r2SCAN gives ordered LiTa₀.₂₅Nb₀.₇₅O₃ (R3, No. 146) (at 300 K) a median mean free path Λ of thermal energy carriers of 21 nm, a median phonon group velocity (heat-carrying modes) of 3.5 km s⁻¹ and a median relaxation time of heat-carrying phonons of 5.1 ps.
MVS predicts that MnP-type nickel germanide has an optical reflectance for 589 nm light of 54.01 %, a real refractive index (589 nm) of 3.345, a 589 nm extinction coefficient of 3.196, a real refractive index (193 nm) of 1.254 and a 193 nm extinction coefficient of 2.489.
TPSS gives Hf₂TiN₂ (R3m, No. 160) a DOS within ~0.2 eV of EF of 0.707 states/eV per atom.
r2SCAN gives Ho₃ONSe₂ (C2/m, No. 12) a VB1–VB2 splitting of 0.00 eV.
r2SCAN predicts that MnTiVS₄ (Cm, No. 8) has a volume of 17.7 Å^3/atom.
r2SCAN+rVV10 predicts that the (511) PbTe₂ surface (Pa3̄, No. 205) (remark: may be polar) has a surface energy σ of 0.34 J m-2.
r2SCAN+rVV10 predicts that the LaSe(100)/GaSb(100) interface (remark: this method failed a lab check: work of separation) has a separation work of 1.47 J m-2.
r2SCAN gives layered lithium niobite (+2% uniaxial strain along [11-20]) an a of 2.906 angstrom, a lattice parameter c of 10.39 angstrom, a mass per unit volume of 5.690 g/cm^3, an average nearest-neighbor distance of 2.098 angstrom, a shortest O nearest-neighbour distance of 2.089 angstrom and a longest O bond length in the first coordination shell of 2.150 angstrom. In experiments on unstrained LiNbO2 (P63/mmc), a = 2.9, c = 10.46 Å (experimental value quoted from earlier work).